When β-LiAl in Fd-3m is calculated with PBEsol, the minimum optical phonon frequency ω_min at the Γ point (imaginary modes negative) is 272.5 cm-1, the average linear thermal expansion coefficient at 300 K is 20.53 ppm/°C, the Grüneisen γ(300 K) is 1.342, the heat capacity at 300 K under constant pressure is 44.62 J/(mol K) and the standard entropy at 298.15 K is 45.62 J/(mol K). In experiments on it, the standard entropy is 46.9 J/(mol K) (298 K).

When w-BN in P63mc (at 16 GPa) is calculated with PBE, the minimum optical phonon frequency ω_min at the Γ point (imaginary modes negative) is 475.7 cm-1, the average linear thermal expansion coefficient at 300 K is 1.407 ppm/°C, the linear thermal expansion coefficient perpendicular to the c axis at 300 K is 1.397 ppm/°C, the αc at 300 K is 1.429 ppm/°C, the Grüneisen γ(300 K) is 0.804 and the heat capacity at 300 K under constant pressure is 15.586 J/(mol K). Experimentally, BN (w-BN (wurtzite), P63mc) at ambient pressure has a heat capacity of 16.51 J/(mol K) (300 K). Experimentally, BN (wurtzite (w-BN), P63mc) at ambient pressure has a linear thermal expansion coefficient of 2.7 10⁻⁶/K. Experimentally, BN (wurtzite, P63mc) at ambient pressure has a linear thermal expansion coefficient of 2.3 10⁻⁶/K (in the basal plane, 300 K) and a linear thermal expansion coefficient of 2.7 10⁻⁶/K (along c, 300 K).

When CsRbBr2 in P4/mmm is calculated with PBE, the average linear thermal expansion coefficient at 300 K is 45.06 ppm/°C, the Grüneisen γ(300 K) is 1.714, the heat capacity at 300 K under constant pressure is 105.96 J/(mol K) and the standard entropy at 298.15 K is 234.76 J/(mol K).

We ran PET-OMat, harmonic, on a structure that the potential relaxed and DFT didn't on Cs2UO4 in I4/mmm and found that its upper edge divided by lower edge of the lowest-frequency gap in the phonon spectrum computed with a machine-learning force field (1 without a gap) is 1.28, its zero-point energy from a machine-learned potential is 41.3 meV atom⁻¹ and its vibrational entropy at 298 K from a machine-learning potential is 233.1 J/(mol K). When it is measured, the standard entropy is 219.7 J/(mol K) (298.15 K, low-temperature calorimetry).